Simulation summary

When scheelite-type NH4TcO4 is calculated with r²SCAN+rVV10, the average phonon frequency of the N atoms is 639 cm^-1, the average phonon frequency of the H atoms is 1724 cm^-1, the average phonon frequency of the Tc atoms is 288 cm^-1 and the average phonon frequency of the O atoms is 431 cm^-1. When RuBr3 (space group P6_3/mcm, hexagonal) is calculated with r²SCAN+rVV10, the average phonon frequency ⟨ω⟩ is 145 cm^-1, the Debye characteristic temperature from the first moment of the phonon spectrum is 278 K, the maximum phonon gap is 25 cm^-1, the E_ZPE is 26.9 meV/atom and the mass-specific isochoric heat capacity at 298 K is 0.279 J/(g K). Experiment gives RuBr3 (BiI3-type honeycomb, R-3) a Debye temperature of 159 K (powder, calorimetric, relaxation calorimetry). We ran r²SCAN+U on SrCr2SnO6 (space group R3, rhombohedral) and found that its average phonon frequency of the Sr atoms is 155 cm^-1, its average phonon frequency of the Cr atoms is 310 cm^-1, its average phonon frequency of the Sn atoms is 201 cm^-1 and its average phonon frequency of the O atoms is 450 cm^-1. When TaMnFeGe (space group F-43m, cubic) is calculated with r2SCAN, the average phonon frequency of the Ta atoms is 156 cm^-1, the average phonon frequency of the Mn atoms is 271 cm^-1, the average phonon frequency of the Fe atoms is 250 cm^-1 and the average phonon frequency of the Ge atoms is 200 cm^-1.